Simulation summary

We ran DFT (PBEsol) on K (space group Im-3m) and found that its density of electronic states g(E) within roughly 0.2 eV on either side of the Fermi level is 0.726 states/eV per atom, its mean carrier speed at the Fermi energy is 8.463 10⁵ m/s, its shear modulus (VRH average) is 1.36 GPa, its Hill Young's modulus E_H is 3.65 GPa, its single-crystal elastic constant C11 is 4.30 GPa and its single-crystal elastic constant C12 is 3.51 GPa. In experiments on it, the shear modulus is 1.3 GPa (bcc), the Young's modulus is 3.6 GPa (bcc), the C11 is 3.7 GPa (300 K) and the C12 is 3.14 GPa (cubic, single crystal, 295 K).